With hybrid DFT (HSE06), we obtain for the F–Si complex ($\mathrm{F_{i}}$–$\mathrm{Si_{In}}$) in c-indium sesquioxide (remark: Si_In–F_i(0) is lower with its parts further apart; Si_In–F_i can rearrange into a lower defect; F_i can rearrange into a lower defect) an E$_{b}$ (($\mathrm{Si_{In}}$–$\mathrm{F_{i}}$)[0] from $\mathrm{Si_{In}}$[+] + $\mathrm{F_{i}}$[-], energy released on pairing) of 0.57 eV.

Calculations on orthorhombic Bi$_{2}$K$_{2}$Pd (Cmcm) with r²SCAN+rVV10 yield a rate of change of the band gap with pressure of -18.9 meV/GPa, a calculated dE_g/d ln V of 0.38 eV, a calculated change in the smallest direct energy gap per unit volumetric strain of 0.91 eV and a bulk modulus −V(∂P/∂V) of 19.9 GPa.

With DFT (r2SCAN), we obtain for tetragonal Ni$_{2}$Pt$_{9}$Rh (P4/mmm) a Ni 3d PDOS per atom integrated over occupied states of 8.7, an occupied Ni 3d band centre relative to E$_{F}$ of -2.10 eV, a Rh 4d PDOS per atom integrated over occupied states of 8.2, an occupied Rh 4d band centre relative to E$_{F}$ of -2.72 eV, a Pt 5d PDOS per atom integrated over occupied states of 8.9 and an occupied Pt 5d band centre relative to E$_{F}$ of -3.64 eV.

Calculations on trigonal Al$_{2}$Si$_{2}$Sr (P$\bar{3}$m1) with DFT (r2SCAN) yield a mean Sr on-site force constant of 72 N/m, a mean Al on-site force constant of 114 N/m and a mean Si on-site force constant of 138 N/m.

Calculations on rhombohedral PtTe (R$\bar{3}$m) (at T = 600 K) with r²SCAN+rVV10 yield a third-order anharmonic force in classically sampled thermal configurations as a percent of the harmonic force of 29, a % of heat-carrying phonon scattering from 4ph processes of 13 and a coherences' conductivity κ$_{C}$ as a percentage of total lattice thermal conductivity of 2.

With DFT (r2SCAN), we obtain for orthorhombic ordered Sc$_{0.5}$Al$_{0.5}$N (Pmc2$_{1}$) a (∂E$_{g}$/∂T)_V at 300 K of -0.38 meV/K, a constant-volume zero-point band-gap renormalisation of -318 meV and a vibrational correction to the static bandgap at 300 K without lattice expansion of -384 meV.

With DFT (r2SCAN), we obtain for monoclinic IrNaO$_{4}$Rb$_{3}$ (C2/c) a net spin moment of 0.00 μB per atom.

With HSE06 + spin-orbit coupling, we obtain for negative charge carriers (e⁻) in orthorhombic Ag$_{5}$F$_{2}$O$_{4}$P (Amm2) a peak τ-scaled power factor σS²/τ at 300 K of 2.9 ×10¹⁰ W/(m K² s), a peak τ-scaled power factor σS²/τ at 600 K of 8.0 ×10¹⁰ W/(m K² s) and a peak τ-scaled power factor σS²/τ at 900 K of 14 ×10¹⁰ W/(m K² s).

Calculations on C10H6In2F4N4 (C2/m) with HSE06+BSE yield a ground-state direct-exciton binding energy of 1.183 eV and a BSE refractive index at 589 nm of 1.835.

Calculations on tetragonal AlCu$_{6}$Zr (P4/mmm) with MACE-MPA-0 (machine-learned potential) yield a formation energy per atom of -0.08 eV/atom.

With DFT (r2SCAN), we obtain for monoclinic CuMnNi$_{3}$ (C2) a bulk resistivity times mean free path along the axis where the product is largest of 12.5 ×10⁻¹⁶ Ω m² and a degree of transport spin polarisation of 84 %.

Calculations on the monoclinic Ca$_{3}$Pd$_{2}$Sn$_{3}$ (010) surface (C2/m) (thickness t = 4.6 Å) with AM05 yield an electron work function of 2.89 eV.

With r²SCAN+rVV10, we obtain for amorphous Ga$_{26.4}$Si$_{11.3}$O$_{62.3}$ (remark: a learned potential made the glass) an average Born effective charge of Ga of 2.89 e, an average Born effective charge of O of -1.82 e and an average Born effective charge of Si of 3.27 e.

With DFT (r2SCAN), we obtain for the H–S complex ($\mathrm{H_{i}}$–$\mathrm{S_{P}}$) in zinc blende indium(III) phosphide (F$\bar{4}$3m) a metastable ε(2+/+) − E$_{v}$ of 0.88 eV and a metastable ε(+/0) − E$_{v}$ of 0.20 eV.

Calculations on tetragonal Al$_{3}$NdPt (I4mm) with DFT (PBEsol) yield a ρ of 7.15 g/cm3, an energy relative to competing phases of 22 meV per atom and a density of states at the Fermi energy of 0.47 per eV per atom.

With hybrid DFT (HSE06), we obtain for the (100) surface of TiIr2Ga (I4/mmm) (8.1 Å film) a calculated band gap of 0.00 eV.

Calculations on a Zn atom occupying a Ga lattice site (ZnGa) in orthorhombic ordered Ga$_{0.2}$Al$_{0.8}$Sb (Imm2) with a hydrogen-like model (on r²SCAN's band mass) (remark: a hydrogen-like estimate) yield an energy separation between the deepest defect level and the nearest band edge of 0.03 eV and an acceptor transition level of the dopant relative to the valence-band maximum of 0.03 eV.

Calculations on orthorhombic CuGe$_{2}$La (Cmcm) with r²SCAN with the coupling to phonons yield an electronic heat capacity coefficient calculated with r2SCAN, after any correction for spin-orbit interaction of 3.61 mJ/(mol K²).

With DFT (r2SCAN), we obtain for orthorhombic HfNiPdPt (Pmmm) a Ni-site V$_{zz}$ of -2.99 ×10²¹ V/m² and a Ni quadrupolar asymmetry parameter η$_{Q}$ of 0.00.

With DFT (r2SCAN), we obtain for monoclinic Ba$_{2}$GaPt (P2$_{1}$/m) a density of electronic states at ε$_{F}$ of 0.84 per eV per atom.

With r²SCAN+U, we obtain for orthorhombic Bi$_{3}$FeO$_{6}$ (Cmc2$_{1}$) a formation energy per atom of -1.39 eV/atom.

With r²SCAN+rVV10, we obtain for SnAgGe (F-43m) (remark: doubtful) a Fermi-surface average of v$_{F}$ of 9.590 10⁵ m/s.

Calculations on tetragonal CuLa$_{2}$Pd$_{3}$Zn$_{4}$ (P$\bar{4}$m2) with DFT (r2SCAN) yield a Cu 3d PDOS per atom integrated over occupied states of 9.8, an occupied Cu 3d band centre relative to E$_{F}$ of -3.04 eV, a Zn 3d PDOS per atom integrated over occupied states of 10 and an occupied Zn 3d band centre relative to E$_{F}$ of -7.36 eV.

With EAM (force field), we obtain for NiCu2Al (P4/mmm) a wavenumber of the lowest-lying optical phonon at the Brillouin zone centre (negative if imaginary) of 132.1 1/cm.

With r²SCAN+rVV10, we obtain for Mn3Sn (Fm-3m) (-1.5% uniaxial strain along [001]) (remark: not the ground state; doubtful) an atomic volume of 16.0 Å³/atom. In experiments on unstrained Mn3Sn (P63/mmc), the volume is 15.77 Å³/atom (diffraction).

With DFT (r2SCAN), we obtain for orthorhombic Al$_{6}$CrNi$_{5}$ (Cmmm) a net spin moment of 0.00 μB per atom.

Calculations on trigonal CGd$_{2}$N$_{2}$O$_{2}$ (P$\bar{3}$m1) with DFT (PBEsol) yield a wavenumber of the lowest-lying optical phonon at the Brillouin zone centre (negative if imaginary) of 91.84 1/cm.

With DFT (r2SCAN), we obtain for Fr2KCmF6 (I4/m) a calculated band gap of 4.03 eV.

With r²SCAN+rVV10, we obtain for orthorhombic InO$_{3}$Sb (Pnma) a net spin moment of 0.00 μB per atom.

Calculations on orthorhombic CaPd$_{2}$Sn (Pmmn) with DFT (r2SCAN) yield a Ca-site V$_{zz}$ of -2.51 ×10²¹ V/m², a Ca quadrupolar asymmetry parameter η$_{Q}$ of 0.23, a size of the Ca NMR quadrupolar coupling C$_{Q}$ of 2.48 MHz, a highest zero-field quadrupole resonance frequency of the Ca nuclei of 0.529 MHz, a Pd-site V$_{zz}$ of 8.37 ×10²¹ V/m² and a Pd quadrupolar asymmetry parameter η$_{Q}$ of 0.13.

With DFT (r2SCAN), we obtain for Ti substituting for Au in A15 Ta3Au (Pm-3n) (1 in 8) a cell length a of 5.213 Å, a mean distance between the dopant and its 12 nearest neighbours of 2.861 Å and a relative change in volume per atom of 0.189 %.

With DFT (r2SCAN), we obtain for a neutral vacant Sc site (VSc) (next to 2 C and 1 O) in rhombohedral C$_{3}$OSc$_{8}$Se$_{4}$ (R$\bar{3}$m) (32-site supercell) a N(E) within ~0.4 eV of E$_{F}$ of 0.133 states/eV per atom.